Task: give the experimental result for La7Ir3 (hexagonal Th7Fe3 type, P63mc, 20 atoms per cell, diffraction).
Answer: volume of the unit cell 587.2 Å³

Q: What volume of the unit cell has been measured for GaN (cubic, F-43m, Z = 4)?
A: 91.79 Å³.

Task: give the experimental result for Nb2Bi2PbO9 (Cmc21, 56 atoms per cell, diffraction).
Answer: volume of the unit cell 770.4 Å³

Task: give the experimental result for MgIn2O4 (alloy, Fd-3m, 56 atoms per cell, X-ray diffraction).
Answer: volume of the unit cell 683.8 Å³

Q: What volume of the unit cell has been measured for H10C5N2O2 (P21/c, Z = 4, 296 K, diffraction)?
A: 684 Å³.

Task: give the experimental result for FeGe (hexagonal B35 (CoSn-type) kagome, undistorted 1x1x1, P6/mmm, Z = 3, single crystal, 300 K, single-crystal X-ray diffraction).
Answer: volume of the unit cell 87.57 Å³

Task: give the experimental result for H8SN2O4 (Pnma, Z = 4, diffraction).
Answer: volume of the unit cell 491.1 Å³

Task: give the experimental result for NH9PbC5O2S (P21, Z = 2, 123 K, diffraction).
Answer: volume of the unit cell 377.5 Å³

Q: What volume of the unit cell has been measured for La (γ, bcc, W type, Im-3m, 2 atoms per cell, phase stable above 1141 K)?
A: 77.58 Å³.

Task: give the experimental result for LiEuTiO4 (Pbcm, 28 atoms per cell, diffraction).
Answer: volume of the unit cell 327.2 Å³

Task: give the experimental result for TiCr2 (MgNi2 type (C36), P63/mmc, 24 atoms per cell).
Answer: volume of the unit cell 337.3 Å³

Q: What volume of the unit cell has been measured for TiCl2 (CdI2 type (C6), P-3m1, 3 atoms per cell)?
A: 64.54 Å³.

Task: give the experimental result for KCd13 (Fm-3c, 112 atoms per cell, diffraction).
Answer: volume of the unit cell 2620 Å³

Q: What volume of the unit cell has been measured for C5H5Br2 (P21/c, 48 atoms per cell, 298 K, diffraction)?
A: 618 Å³.

Q: What volume of the unit cell has been measured for Ni2SiO4 (spinel, Fd-3m, 56 atoms per cell)?
A: 520.7 Å³.

Q: What volume of the unit cell has been measured for Y2Mo2O7 (cubic pyrochlore, Fd-3m, Z = 8, powder, diffraction refinement)?
A: 1071 Å³.

Q: What volume of the unit cell has been measured for Mg2Ge (antifluorite, Fm-3m, Z = 4)?
A: 260.3 Å³.

Q: What volume of the unit cell has been measured for Cr5Si3 (T1 tetragonal, I4/mcm, Z = 4)?
A: 392.5 Å³.

Q: What volume of the unit cell has been measured for Cs3NiCl5 (I4/mcm, 36 atoms per cell, 293 K, X-ray diffraction)?
A: 1238 Å³.

Task: give the experimental result for Ca2CuO2Cl2 (tetragonal K2NiF4-type, I4/mmm, Z = 2, 300 K, diffraction).
Answer: volume of the unit cell 225 Å³

Q: What volume of the unit cell has been measured for Ho3InN (Pm-3m, Z = 1, experimental value quoted from earlier work)?
A: 107.9 Å³.

Task: give the experimental result for Ga2RhC4Cl7O4 (P-1, 36 atoms per cell, diffraction).
Answer: volume of the unit cell 824.4 Å³

Task: give the experimental result for AlH14C5NCl2 (P212121, Z = 4, 150 K, diffraction).
Answer: volume of the unit cell 977.8 Å³

Q: What volume of the unit cell has been measured for Mo (bcc, Im-3m, 2 atoms per cell)?
A: 31.19 Å³.

Task: give the experimental result for NbS (WC type, P-6m2, Z = 1, S-poor, in equilibrium with Nb, X-ray powder diffraction).
Answer: volume of the unit cell 30.83 Å³

Q: What volume of the unit cell has been measured for Zr11Sb18 (I-42d, 116 atoms per cell, 293 K, diffraction)?
A: 2753 Å³.

Task: give the experimental result for C4H3N (P-1, Z = 6, 298 K, diffraction).
Answer: volume of the unit cell 489.6 Å³

Q: What volume of the unit cell has been measured for LiMnAs (P4/nmm, 6 atoms per cell, diffraction)?
A: 112.3 Å³.

Q: What volume of the unit cell has been measured for MgTl (CsCl type, Pm-3m, 2 atoms per cell)?
A: 47.75 Å³.

Q: What volume of the unit cell has been measured for BiCuSO (tetragonal ZrCuSiAs type, P4/nmm, Z = 2, 300 K, powder XRD)?
A: 128.1 Å³.

Task: give the experimental result for CrCuS2 (R3m, hexagonal axes, 12 atoms per cell, 300 K, diffraction).
Answer: volume of the unit cell 196.2 Å³

Task: give the experimental result for NH4NO3 (II, P-421m, 18 atoms per cell).
Answer: volume of the unit cell 161.3 Å³